Calculated properties

We ran rVV10 on Sn2SSe2Te (P3m1) and found that its bulk modulus is 36 GPa.

We ran r²SCAN on A15 trichromium silicide and found that its bulk modulus is 147 GPa.

We ran GGA-PBEsol on SnAg5 (C2) and found that its bulk modulus is 108 GPa.

When PdRuYGe2 (I-4m2) is calculated with r²SCAN, the bulk modulus is 139 GPa.

Measurements on ScVO4 (zircon, I41/amd) find a bulk modulus of 178 GPa (300 K, high-pressure powder XRD). We ran PET-OMAD-S (machine-learned potential) on scheelite-type scandium vanadate and found that its bulk modulus is 168 GPa.

When Cu4PdLa (F-43m) is calculated with r²SCAN, the bulk modulus is 115 GPa.

When Au2SrF8 (I-4) is calculated with r²SCAN, the bulk modulus is 28 GPa.

When HfCuSi (I4/mmm) is calculated with r²SCAN, the bulk modulus is 160 GPa.

We ran PET-OMat-S (machine-learned potential) on Ni3Al3Co2 (Pm) and found that its bulk modulus is 160 GPa.

When Mg2Ge2P3As (C2) is calculated with HSE, the bulk modulus is 69 GPa.

When Mn2Co2MgO8 (Imm2) is calculated with r²SCAN+U, the bulk modulus is 160 GPa.

When V2SiO4 (Pnma) is calculated with r²SCAN+U, the bulk modulus is 143 GPa.

When Sc4Sb3Se (Pm-3m) is calculated with r²SCAN, the bulk modulus is 74 GPa.

We ran r²SCAN+U on alpha-VNaO2 and found that its bulk modulus is 127 GPa.

When AsSe2 (P2_1) is calculated with r²SCAN+rVV10, the bulk modulus is 18 GPa.

When ordered FeSn0.5Si0.5 (P4/mmm) (at the lattice parameters of Fe2GaSi) is calculated with GGA-PBEsol, the bulk modulus is 365 GPa.

When ordered CuSb0.5As0.5 (Amm2) is calculated with r²SCAN, the bulk modulus is 76 GPa.

When ReB4 (rhenium tetraboride) (P6_3/mmc) is calculated with PET-OMat, Reuss's bound at 300 K, on a structure that the potential relaxed and DFT didn't, the bulk modulus is 269 GPa.

When ScZr4N5 (Immm) is calculated with r²SCAN, the bulk modulus is 254 GPa.

When InZn5Sr12 (Immm) is calculated with r²SCAN, the bulk modulus is 20 GPa.

We ran LAK on antifluorite beryllium carbide and found that its bulk modulus is 210 GPa.

We ran r²SCAN+rVV10 on MgGe2Te3 (Immm) and found that its bulk modulus is 54 GPa.

We ran r²SCAN+rVV10 on C34H20F4O2 (P-1) and found that its bulk modulus is 14 GPa.

We ran r²SCAN+rVV10 on Y4AsTe3 (Cmmm) and found that its bulk modulus is 69 GPa.